Calculated properties

Task: estimate the r2SCAN+U result for F5 Ni1 Tl3 (space group Pmm2, #25).
Answer: volume 17.3 Å³/atom

Q: What does DD-RSH-CAM with spin-orbit coupling give for Li4ZnO3 (space group I-4m2)?
A: The computed band gap is 6.94 eV.

Task: estimate the DFT (PBEsol) result for Hf1 Rh3 (space group Pm-3m, #221) ((001)-plane biaxial strain: -3.6%, cell clamped out of plane).
Answer: mean distance to the nearest neighbour 2.655 Å, shortest distance from Rh to its first shell of neighbours 2.655 Å and longest distance from Rh to its first shell of neighbours 2.705 Å

Task: estimate the DFT (PBEsol) result for zinc-blende ZnS (space group F-43m).
Answer: shear modulus (Hill average) 34.95 GPa, Young's modulus (Hill average) 91.35 GPa, elastic constant C11 107.0 GPa, elastic constant C12 64.69 GPa and elastic constant C44 48.97 GPa
When it is measured, the shear modulus is 33 GPa (cubic, polycrystal, 293 K, isotropic average from single-crystal data), the Young's modulus is 74.5 GPa (Cleartran), the C11 is 104.6 GPa (cubic, 293 K), the C12 is 65.34 GPa (cubic, single crystal, 298 K, constant E) and the C44 is 45.1 GPa (cubic, single crystal, 302 K).

Task: estimate the DFT (PBE) result for EuOs4B4 (space group P42/n).
Answer: density 13.72 g/cm³, energy above competing phases -15 meV/atom, cohesive energy 7.05 eV/atom and states at Fermi level 0.77 per eV per atom

Task: estimate the r2SCAN+rVV10 result for Ba1 Ca2 Cl6 (space group P-31m, #162).
Answer: magnetic moment 0.00 μB/atom

Task: estimate the r2SCAN meta-GGA result for Ca1 F1 I1 (space group P4/nmm, #129).
Answer: density 4.12 g/cm³, energy above competing phases -1 meV/atom and cohesive energy 4.46 eV/atom

Q: What does r2SCAN+U give for Cr1 Lu1 O3 (space group R-3, #148)?
A: The volume is 11.6 Å³/atom.

Q: What does HSE06 hybrid DFT give for Cs3 Cu3 P2 (space group R-3m, #166)?
A: The computed least direct gap is 2.06 eV, the density is 4.58 g/cm³ and the energy above competing phases is -55 meV/atom.

Q: What does r2SCAN+U give for ε-FeO(OH) (space group Pmn2_1, #31)?
A: The largest atomic moment is 3.94 μB and the lead of parallel spins over the best other order is -186 meV per magnetic atom.
When FeO(OH) (goethite, Pnma) is measured, the ordered moment is 3.8 μB (for Fe).

Q: What does r2SCAN+rVV10 give for Cl4 Rb1 Ti1 (space group Cmcm, #63)?
A: The formation energy is -2.08 eV/atom.

Task: estimate the GW (G₀W₀@r2SCAN) result for Hf1 O6 Sn1 Sr2 (space group R-3, #148) (start: r²SCAN).
Answer: computed band gap 6.58 eV

Task: estimate the r2SCAN+D4 result for demicheleite-(I) (BiSI) (space group Pnma).
Answer: volume 31.4 Å³/atom
Experimentally, it has a volume of 29.62 Å³/atom (diffraction).

Task: estimate the vdW-DF-C09 result for B1 BaSe ([110] axis strained uniaxially by -1%) (remark: doubtful).
Answer: electron effective mass 0.36 m_e

Task: estimate the DFT (PBEsol) result for As1 Ca1 Mg2 Sb1 (space group P-3m1, #164) (superlattice, 2/2 stacking).
Answer: electron effective mass 0.49 m_e

Task: estimate the r2SCAN meta-GGA result for Y2GaSbO7 (space group Imma).
Answer: density 6.04 g/cm³, energy above competing phases 2 meV/atom and cohesive energy 5.87 eV/atom

Task: estimate the r2SCAN+rVV10 result for Ga2 Ra1 Te4 (space group I-4, #82).
Answer: magnetic moment 0.00 μB/atom

Task: estimate the r2SCAN+rVV10 result for In2 K1 Na4 (space group Pmmn, #59).
Answer: share of sunlight that a flat surface absorbs 40 %, plasmonic quality −ε1/ε2 at 633 nm 0.38, reflectance at 633 nm 57 %, transmittance of daylight through a film 10 nm thick 37 %, contrast of the reflectance between polarisations at 633 nm 20 points and ratio of the second-greatest to the greatest of the three principal plasma energies 0.81

Q: What does DFT (PBEsol) give for In1 N4 Sc2 Y1 (space group I-4m2, #119) ([001] axis strained uniaxially by -3%)?
A: The computed smallest direct gap is 0.536 eV.

Task: estimate the PET-OMAD-S (machine-learned potential) result for Mg6Sb3As (space group Cm).
Answer: shear modulus (Hill average) 15.90 GPa, Young's modulus (Hill average) 42.58 GPa, highest zone-centre vibration of the computed cell 297.9 cm⁻¹, energy of mixing from Mg3Sb2 and Mg3As2 in the P-3m1 structure 13.18 meV/atom, Poisson's ratio (Hill average) 0.339 and longitudinal speed of sound in a polycrystal 4.058 km/s

Q: What does DFT (PBE) give for fcc Ir ((001)-plane biaxial strain: +3%, cell clamped out of plane)?
A: The density of states within about 0.2 eV of the Fermi level is 1.062 states/eV per atom, the mean Fermi velocity is 7.029 10⁵ m/s, the Drude plasma energy (mean over directions) is 9.931 eV, the Drude plasma energy (in the basal plane) is 9.989 eV, the Drude plasma energy (along c) is 9.813 eV and the resistivity times mean free path, ρλ (mean over directions) is 3.846 10⁻¹⁶ Ω m².
Experimentally, Ir (Fm-3m) has a product of resistivity and mean free path of 3.8 10⁻¹⁶ Ω m² (film, 295 K, by Fuchs' model, Fuchs-Sondheimer fit of resistivity against thickness).

Q: What does PET-OMAD-S (machine-learned potential) give for ordered Cd0.5Zn0.5O (space group P3m1, #156) (under biaxial strain of -2.4% in the (0001) plane)?
A: The lowest optical phonon at the zone centre (negative if imaginary) is 57.35 cm⁻¹.

Q: What does r2SCAN meta-GGA give for Ru5Ir (space group R32)?
A: The density of states within about 0.2 eV of the Fermi level is 0.811 states/eV per atom, the Drude plasma energy (mean over directions) is 8.029 eV, the Drude plasma energy (in the basal plane) is 7.700 eV, the Drude plasma energy (along c) is 8.650 eV, the resistivity times mean free path, ρλ (mean over directions) is 5.311 10⁻¹⁶ Ω m² and the resistivity times mean free path, ρλ (in the basal plane) is 5.942 10⁻¹⁶ Ω m².

Task: estimate the r2SCAN meta-GGA result for Ba1 K1 Nb2 O6 (space group P4/mmm, #123).
Answer: volume 13.3 Å³/atom